Laboratory data

## UBe13 (Fm-3c, Z = 8, powder, 298 K, arc cast, X-ray diffraction)
Lab-measured results
unit cell volume: 1078 Å³

## MoPt2 (Immm, 6 atoms per cell, diffraction)
Lab-measured results
unit cell volume: 88.63 Å³